1. Li2PtSi3 (space group P-6m2): r2SCAN meta-GGA formation enthalpy -0.35 eV/atom
2. HfNiGe (space group F-43m, #216): DFT (PBEsol) average volume per atom 16.1 Å³/atom
3. ZrO(SO4) (space group Cmcm): r2SCAN+D4 average volume per atom 16.4 Å³/atom
4. Pb₂SeTe (space group R-3m, #166): LDA (VWN) calculated direct band gap 0.402 eV [experimental value: PbSe0.5Te0.5 (alloy, Fm-3m): band gap 0.3 eV (300 K, optical gap)]
5. In₆AlGaAs₄Sb₄ (space group Pm, #6): LAK (remark: doubtful: it includes the strain energy of another functional's geometry) formation enthalpy -0.36 eV/atom
6. RbHgScTe₃ (space group Cmcm, #63): r2SCAN meta-GGA average volume per atom 34.3 Å³/atom
7. Heusler LiNi₂Ge: DFT (PBEsol) softest optical mode frequency at q = 0 (negative if unstable) 179.6 1/cm
8. LuHfPb (space group P4/nmm, #129): r2SCAN meta-GGA calculated E_g 0.00 eV